{"formula": "VO₂", "sg": "#15", "xc": "HSE06", "calculated Eg^dir [eV]": 2.17}
{"formula": "C₁₈H₂₄MgN₂O₁₀", "sg": "#2", "xc": "r2SCAN+rVV10", "calculated Eg^dir [eV]": 3.44}
{"formula": "CaMo₃O(PO₄)₃", "sg": "#11", "xc": "HSE06", "calculated Eg^dir [eV]": 2.16}
{"formula": "Na₂Cu₅Si₄O₁₄", "sg": "#2", "xc": "HSE06", "calculated Eg^dir [eV]": 4.04}
{"formula": "BaSr4S5", "sg": "Immm", "xc": "HSE06", "calculated Eg^dir [eV]": 3.47, "bandgap calculated with spin–orbit coupling (SOC) [eV]": 3.29}
{"formula": "Ag2ZnNiF6", "sg": "P-1", "xc": "HSE06", "calculated Eg^dir [eV]": 3.82}
{"formula": "W₃MoS₈", "sg": "#187", "xc": "HSE06", "calculated Eg^dir [eV]": 1.85, "expt.": "Mo0.25W0.75S2 (alloy, P63/mmc): optical gap = 1.9 eV (1 layer, reflectance contrast at room temperature)"}
{"formula": "In2Ru2O7", "sg": "Fd-3m", "xc": "HSE06", "calculated Eg^dir [eV]": 1.91}